Calculated properties

As measured, HgIn2Se4 (I-4) has a band gap of 1.58 eV (experimental column of Table 2). tetragonal mercury indium selenide (space group #121) was studied in HSE06 hybrid DFT, where its theoretical direct band gap equals 1.37 eV.
rhombohedral Cs3P2F12I (space group #167) was studied in r2SCAN meta-GGA, where its theoretical direct band gap equals 4.73 eV.
Hf2IBr3 (space group Pmn21) was studied in HSE06 hybrid DFT, where its theoretical direct band gap equals 1.10 eV.
tetragonal Pb2CsClF4 (space group #99) was studied in HSE06 hybrid DFT, where its theoretical direct band gap equals 5.27 eV.
K2NiCl6 (space group P63mc) was studied in HSE06 hybrid DFT, where its theoretical direct band gap equals 1.91 eV.
cubic BiK2Cs (space group #225) was studied in HSEsol, where its theoretical direct band gap equals 1.01 eV, its mass density equals 4.27 g cm⁻³ and its ΔE vs. competing phases equals -7 meV/atom.
Within HSE06 hybrid DFT, BaCu4S3 (space group Cmcm) is found to have a theoretical direct band gap of 1.16 eV.
tetragonal TlCsCl4 (space group #88) was studied in HSE06 hybrid DFT, where its theoretical direct band gap equals 3.94 eV.
Within HSE06 hybrid DFT, Ga3AsS3 (space group Pc) is found to have a theoretical direct band gap of 2.65 eV.
Rb2SCl6 (space group Fm-3m) was studied in HSE06 hybrid DFT, where its theoretical direct band gap equals 3.01 eV.
rhombohedral ScLiSe2 (space group #166) was studied in DFT (PBE), where its theoretical direct band gap equals 1.90 eV.
Within r2SCAN+D4, rhombohedral GaSeBr4Cl3 (space group #160) is found to have a theoretical direct band gap of 2.41 eV.
TlLaSiS4 (space group P21) was studied in HSE06 hybrid DFT, where its theoretical direct band gap equals 3.59 eV and its theoretical energy gap including spin-orbit interaction equals 3.48 eV.
Within r2SCAN+U, rhombohedral V3LiCs2F12 (space group #166) is found to have a theoretical direct band gap of 1.74 eV.
triclinic KCrO6As (space group #2) (nonmagnetic calculation) was studied in r2SCAN+U, where its theoretical direct band gap equals 2.34 eV.
Within r2SCAN meta-GGA, K2TcBr6 (space group Fm-3m) is found to have a theoretical direct band gap of 1.79 eV.
When Li2CO3 (C2/c) is measured, the optical gap is 7.5 eV (roughly, between 7.1 and 7.6 eV by the onset's assumed shape, at 295 K, by reflection electron energy loss spectroscopy) and the density is 2.1 g/cm³ (zabuyelite). zabuyelite (Li2CO3) (space group C2/c) was studied in HSE06 hybrid DFT, where its theoretical direct band gap equals 7.65 eV and its mass density equals 2.05 g cm⁻³.
Within r2SCAN+rVV10, Ga2SiF6 (space group Fm-3m) is found to have a theoretical direct band gap of 4.54 eV.
Within HSE06 hybrid DFT, delafossite TaAgN2 (space group #166) is found to have a theoretical direct band gap of 2.08 eV.
Mg2Al2SbSe5 (space group R-3m) was studied in HSE06 hybrid DFT, where its theoretical direct band gap equals 1.08 eV.
triclinic Re2MoSe4 (space group #2) was studied in HSE06 hybrid DFT, where its theoretical direct band gap equals 1.94 eV.
Within HSE06 hybrid DFT, triclinic H3F6N (space group #1) is found to have a theoretical direct band gap of 9.33 eV.
As measured, LiZnN (F-43m) has a band gap of 1.98 eV (photoacoustic spectroscopy). cubic lithium zinc nitride (space group #216) was studied in HSE06 hybrid DFT, where its theoretical direct band gap equals 1.81 eV.
tetragonal GaRbSe2 (space group #122) was studied in HSE06 hybrid DFT, where its theoretical direct band gap equals 2.69 eV.
In the lab, LiGe2N3 (Cmc21) shows an optical gap of 3.9 eV (at room temperature, by diffuse reflectance, on a powder). monoclinic LiGe2N3 (space group #9) was studied in HSE06 hybrid DFT, where its theoretical direct band gap equals 3.62 eV.
Within HSE06 hybrid DFT, monoclinic Hg2TeCl2 (space group #11) is found to have a theoretical direct band gap of 2.69 eV.
monoclinic Hg2AgAsS4 (space group #8) was studied in r2SCAN+rVV10, where its theoretical direct band gap equals 1.47 eV.
Measurements on MgS (cubic, Fm-3m) find a density of 2.68 g/cm³ (298 K). hexagonal magnesium sulfide (space group #186) was studied in r2SCANh, where its theoretical direct band gap equals 4.73 eV and its mass density equals 2.07 g cm⁻³.
rhombohedral Ca2BN5 (space group #166) was studied in HSE06 hybrid DFT, where its theoretical direct band gap equals 4.11 eV and its mass density equals 2.15 g cm⁻³.
Within HSEsol, orthorhombic Li4GeSe4 (space group #23) is found to have a theoretical direct band gap of 3.24 eV and a mass density of 3.52 g cm⁻³.
Within HSE06 hybrid DFT, tetragonal yttrium oxyiodide (space group #129) is found to have a theoretical direct band gap of 4.73 eV.
rhombohedral Al6K4O11 (space group #146) was studied in r2SCAN meta-GGA, where its theoretical direct band gap equals 5.57 eV.